Computed values

1. hexagonal Sb$_2$Te (P-3m1): r2SCAN with spin–orbit coupling (remark: The undoped crystal's own electrons and holes change the coefficient by 10 μV/K or more up to 10¹⁹ per cm³ at 300 K, up to 10²⁰ at 600 K and up to 10²⁰ at 900 K, and the second set's often at heavier doping and lower temperature too. Those values, of which some even have their sign reversed, hang on the gap, and on giving electrons and holes the same relaxation time. r2SCAN usually makes a gap too narrow) undoped carriers of each sign (300 K) 5.3e+18 per cm³, undoped carriers of each sign (600 K) 3.1e+19 per cm³, undoped carriers of each sign (900 K) 8.4e+19 per cm³
2. CrSiTe3 (R-3): r2SCAN+rVV10 Curie temperature 98 K, mean field temperature 166 K, Curie Weiss temperature 166 K, magnon bandwidth 57 meV, spin wave stiffness 86 meV Å², exchange stiffness 0.74 pJ/m [observed: Curie temperature = 32 K, spin stiffness = 20 meV Å² (give or take 3, a mean over directions, at low temperatures, from magnetisation by Bloch's law, on single crystals)]
3. V$_2$CSb (R-3m): r2SCAN wavelength (dip in reflectance) 400 nm, reflectance (dip in reflectance) 41 %
4. CaSnN2 (R-3m), hole carriers: r2SCAN with spin–orbit coupling Seebeck coefficient at 900 K (doping 1e+18 per cm³) 839 μV/K, Seebeck coefficient at 900 K (doping 1e+19 per cm³) 641 μV/K, Seebeck coefficient at 900 K (doping 1e+20 per cm³) 443 μV/K, Seebeck coefficient at 900 K (doping 1e+21 per cm³) 250 μV/K
5. ZnSc8Ti9N18 (R-3m): r2SCAN magnetic moment 0.00 μB/atom
6. SrCaSiS4 (Ama2): r2SCAN density 2.76 g/cm³
7. CoNiGa$_2$ (Cmcm): r2SCAN magnetic moment 0.33 μB/atom
8. AgGaP2S6 (C2): r2SCAN+rVV10 and r2SCAN (remark: signs depend on the cell's orientation) piezoelectric strain coefficient (d34) 1.6 pC/N, piezoelectric strain coefficient (d36) -0.2 pC/N